Calculated properties

At the DFT (r2SCAN) level, Cs6CoSe2Br5 [I-4m2] shows a highest magnetic moment on any atom of 2.28 Bohr magnetons, a saturation magnetization of 0.00 T, an absolute DOS spin polarization at EF of 0.0 % and an energy advantage of parallel spin alignment over the best alternative arrangement of -187.6 meV per magnetic atom. At the HSE06@PBE level, ordered Zn0.5Cd0.5S [P-4m2, no. 115] shows a calculated band gap of 2.51 eV. According to DFT (PBEsol), BeSTe4 [I-4, no. 82] has an average volume per atom of 26.8 Å^3/atom. According to hybrid DFT (HSE06), cesium potassium lead fluoride (Cs2KPbF6) [Fm-3m, no. 225] has a calculated direct band gap of 1.55 eV. At the DFT (PBEsol) level, intermetallic SrCd4Al [Cmmm, no. 65] shows a formation energy per atom of -0.20 eV per atom. According to DFT (r2SCAN), K2N12Zn [P-4, no. 81] has an average volume per atom of 21.8 Å^3/atom. According to hybrid DFT (HSE06), ClMoNbO5 [Pm, no. 6] has a calculated band gap of 3.17 eV. According to DFT (r2SCAN), potassium iron fluoride (K3Fe2F8) [I4/mmm, no. 139] has an average volume per atom of 17.6 Å^3/atom. According to MACE-MPA-0 (machine-learned potential), hexagonal B2Nb (-0.5% [0001] uniaxial strain) has a wavenumber of the lowest-lying optical phonon at the Brillouin zone centre (negative if imaginary) of 357.2 cm⁻¹. At the DFT-LDA level, tungsten sulfide (WS2) [P6_3/mmc, no. 194] (+1% [11-20] uniaxial strain) (remark: without LO-TO splitting) shows a highest-frequency Γ mode without LO–TO splitting of 441 cm⁻¹. In experiments on unstrained WS2 (P63/mmc), the highest zone-centre phonon is 438.3 cm⁻¹ (powder, 300 K, infrared reflectance). At the DFT (r2SCAN) level, AlAsCa2O6 [P2_1/c, no. 14] shows a mass per unit volume of 4.59 g/cm^3, a ΔE vs. competing phases of 74 meV atom⁻¹ and a crystal binding energy relative to isolated atoms of 5.48 eV per atom. According to time-dependent LDA, tantalum tungsten rhodium silicide (TaWRh2Si2) [P2_1/m, no. 11] has a main peak position of the TDDFT energy-loss function of 23.6 eV. At the DFT (r2SCAN) level, sodium strontium technetium oxide (NaSr2TcO6) [P2_1/c, no. 14] shows a mass per unit volume of 4.88 g/cm^3, a ΔE vs. competing phases of -41 meV atom⁻¹ and a crystal binding energy relative to isolated atoms of 5.13 eV per atom. At the DFT (PBEsol) level, molybdenum thallium telluride (Mo3TlTe3) [P6_3/m, no. 176] (+0.75% [11-20] uniaxial strain) shows an elastic strain energy of 0.121 meV atom⁻¹ and a uniaxial stress (tension positive) of 0.275 GPa. At the DFT (r2SCAN) level, beta-Sn [I41/amd] (+1.5% biaxial strain in the (001) plane) shows a resistivity–mean free path product in the basal plane of 8.286 10⁻¹⁶ Ω m², a (ρλ)_c of 9.872 10⁻¹⁶ Ω m², an elastic strain energy of 3.414 meV atom⁻¹ and an average in-plane stress (σxx + σyy)/2 (tensile > 0) of 1.360 GPa. At the hybrid DFT (HSE06) level, Bi2O2S [Pnnm, no. 58] shows a calculated direct band gap of 2.09 eV, a mass per unit volume of 8.96 g/cm^3 and a ΔE vs. competing phases of -3 meV atom⁻¹. At the LDA level, NbC on nitride planes Al·Al·Al·Al·Al·Al·Al·Al·Al·Al·Al·Al·Al on GaN at −2% strain, In in channel plane 4 (remark: planes in order from the GaN) shows a carrier density per unit area of 23.1 10¹²/cm², an avg. barrier height of 2.24 eV, a minimum nitride-plane buckling Δz_min of 0.58 Å, a 2DEG depth z_2DEG of 7.71 Å and a subband splitting ΔE of 1.15 eV. According to r2SCAN+U, beryllium iron gallium oxide (BeFeGaO4) [P2_1/m, no. 11] has a mass per unit volume of 4.10 g/cm^3 and a ΔE vs. competing phases of 100 meV atom⁻¹. According to DFT (PBE), platinum boride (Pt4B3) [Cm, no. 8] has a bulk elastic modulus of 194 GPa. At the PBEsol+DMFT at 600 K, paramagnetic level, yttrium manganese oxide (Y2Mn6O9) [C2/m, no. 12] (double counting: following, kelvin: 600) shows a DMFT band gap in the paramagnetic phase of 3.4 eV, a max. long-lived local moment mz (DMFT, PM phase) of 4.9 Bohr magnetons and a maximum DMFT instantaneous local moment √⟨m_z²⟩ of 4.87 Bohr magnetons. According to DFT (PBE), K2NaSbS3 [Cc] has a mass per unit volume of 2.61 g/cm^3 and a crystal binding energy relative to isolated atoms of 3.04 eV per atom. At the DFT (r2SCAN) level, lanthanum titanium oxide (La2Ti2O7) [Cmc2_1, no. 36] shows a net magnetization of 0.00 Bohr magnetons per atom. At the r2SCAN+rVV10 level, cesium thorium chloride (Cs2ThCl6) [P-3m1, no. 164] shows a mass per unit volume of 4.01 g/cm^3, a ΔE vs. competing phases of -80 meV atom⁻¹ and a crystal binding energy relative to isolated atoms of 4.31 eV per atom. According to hybrid DFT (HSE06), S3Sb2 [Cm, no. 8] has a calculated band gap of 1.25 eV. When S3Sb2 (Pnma) is measured, the band gap is 1.7 eV (0 K).